First-principles data

When Mg$_{3}$SeS$_{2}$ (space group Immm, orthorhombic) is calculated with r²SCAN, the rms displacement along one axis at 0 K (Mg) is 0.060 Å, the rms displacement along one axis at 0 K (Se) is 0.041 Å and the rms displacement along one axis at 0 K (S) is 0.051 Å.
We ran r²SCAN+rVV10 shifted to the HSE06 gap on C$_{24}$H$_{24}$N$_{2}$O$_{2}$ (space group P-1, triclinic) and found that its onset of direct absorption at 1 per μm is 4.36 eV, its computed onset above band gap is 0.08 eV, its onset of direct absorption at 10 per μm is 4.41 eV, its direct absorption at 589 nm is 0.00 per μm and its efficiency of an ideal solar cell 0.5 μm thick by direct absorption is 0.0 %.
When Cs3PbCd2Br9 (space group P-3m1) is calculated with r²SCAN+rVV10, the mean Bader charge (Cs) is 0.87 e, the mean Bader charge (Pb) is 1.20 e, the mean Bader charge (Cd) is 1.09 e and the mean Bader charge (Br) is -0.67 e.
When NiCu$_{2}$Al$_{6}$ (space group Immm, orthorhombic) is calculated with r²SCAN, the states at the Fermi level is 0.33 per eV per atom.
When trigonal SrMg$_{2}$Bi$_{2}$(0001) covered by cubic TiRu(111) is calculated with r²SCAN+rVV10, the shortest distance across is 2.55 Å and the interface dipole is 0.92 eV.
We ran HSE on Sn on In's site in brownmillerite Sr2In2O5 (space group Ima2) (site 4a at 0 0 0.49) and found that its transition level above valence band (+1/0) is 2.28 eV and its transition level below conduction band (+1/0) is 0.03 eV.
We ran r²SCAN+D3(BJ)-ATM on zinc gallium oxide spinel (-0.5% [111] uniaxial strain) and found that its lowest optical phonon at the zone centre (negative if imaginary) is 133.1 cm⁻¹, its mean electronic relative permittivity is 3.830, its long-wavelength refractive index (mean over directions) is 1.957 and its birefringence (extraordinary less ordinary index) is -0.005. Measurements on unstrained ZnGa2O4 (Fd-3m) find an electronic permittivity of 3.78 (single crystal, infrared ellipsometry). Measurements on unstrained ZnGa2O4 (spinel, Fd-3m) find a refractive index of 1.948 (single crystal, at 600 nm, ellipsometry).
When Mg$_{3}$Ga$_{4}$Al (space group Pmma, orthorhombic) is calculated with r²SCAN, the mean Bader charge (Mg) is 1.53 e, the mean Bader charge (Ga) is -1.22 e and the mean Bader charge (Al) is 0.27 e.
When InAlF6 (space group C2/m) is calculated with r²SCAN+rVV10, the energy above hull is 80 meV/atom, the cohesive energy is 4.76 eV/atom and the density is 4.49 g/cm³.
When Mg$_{2}$CdZn$_{2}$Se$_{5}$ (space group R3m, rhombohedral) (using the Mg$_{2}$CdZn$_{2}$S$_{5}$ cell parameters) is calculated with r²SCAN, the mean distance to the nearest neighbour is 2.403 Å and the mean distance from the Se site to its 4 nearest neighbours is 2.426 Å.
We ran r²SCAN on In3Al2Sb2As3 (space group R3m) (-2% uniaxial strain along [1-100]) and found that its lowest optical phonon at the zone centre (negative if imaginary) is 29.84 cm⁻¹.
We ran r²SCAN on PbBe$_{2}$(BO$_{3}$)$_{2}$ (space group P-1, triclinic) and found that its volume is 10.5 Å³/atom.